Calculated properties

Task: estimate the hybrid DFT (HSE06) result for the (110) facet of NpTe in Pm-3m, no. 221 (10.4 Å thick film).
Answer: calculated bandgap 0.00 eV

Task: estimate the TASK result for InGa4PAs4 in R3m, no. 160.
Answer: calculated bandgap 1.07 eV

Q: What does hybrid DFT (HSE06) give for InGaNAs in R3m, no. 160 ((0001) in-plane biaxial strain of -1%)?
A: The calculated bandgap is 0.00 eV.

Q: What does DFT (r2SCAN) give for PdCu in R-3m, no. 166?
A: The calculated bandgap is 0.00 eV.
In the lab, PdCu (Pm-3m) shows a band gap of 0 eV (metallic, no gap).

Q: What does hybrid DFT (HSE06) give for Rb3Pt2O4 in Cmcm?
A: The calculated bandgap is 1.13 eV.

Task: estimate the hybrid DFT (HSE06) result for Cs4RbAg3F12 in I4/mmm.
Answer: calculated bandgap 0.00 eV

Q: What does hybrid DFT (HSE06) give for PdSeBr2 in P-1?
A: The calculated bandgap is 1.81 eV.

Task: estimate the hybrid DFT (HSE06) result for Sc3TaO7 in Cmcm, no. 63.
Answer: calculated bandgap 5.09 eV